Computed values

Compound  Space group  Case  experiment  Theory  Remark  Result
RbLiCdS2  C2/m  -  -  r2SCAN+SOC  -  r²SCAN bandgap including SOC 2.43 eV
β-copper(I) tetraiodomercurate(II)  -  -  volume 32.45 Å³/atom (diffraction)  r2SCAN+rVV10  -  volume 32.1 Å3/atom
KNaPuSe3  P21/m  -  -  r2SCAN+rVV10  -  net magnetization 0.67 μB per atom
Pd2B(010) on PtO2(110)  -  -  -  r2SCAN+rVV10  -  smallest cross-interface atomic separation 1.36 Å; interfacial dipole shift -2.53 eV
CeCoSb2  P4/nmm  spins up-up-down-down  -  DFT-PBEsol  -  net magnetization 0.00 μB per atom
Zn3AsP  I4_1/acd  -  -  DFT-HSE06  -  calculated E_gap 1.17 eV
Sr2MnZnO2SeS  P3m1  superlattice period 1 + 1  -  N12-SX  -  highest spin moment of any atom 4.318 μB; median energy of optical excitations 7.730 eV
I4/mcm RbN3(001) on Pnnm CaCl2(010)  -  -  -  r2SCAN+rVV10 with HSE06 band edges  -  band offset VBM(film) − VBM(substrate) 1.40 eV; band offset CBM(film) − CBM(substrate) -0.09 eV
MoSSe  Pmn2_1  -  -  rVV10  -  volume 20.3 Å3/atom
Nd2TeS2  P-3m1  (0001) surface, ending in S over Nd  -  r2SCAN+rVV10  4f levels left out  calculated surface bandgap Eg 1.86 eV
YInO3  R-3  -  -  DFT-HSE06  -  BTE-calculated κ_latt in the direction of easiest heat flow at 300 K (DFT-HSE06) 11.07 W/mK
V6AuAl5  Immm  -  -  DFT-r2SCAN  -  modulus of rigidity 89.5 GPa; Young's modulus E 217 GPa; Poisson coefficient 0.21; mass density 5.98 g/cm3; modulus of hydrostatic compression 125 GPa; elastic anisotropy index Aᵁ 0.83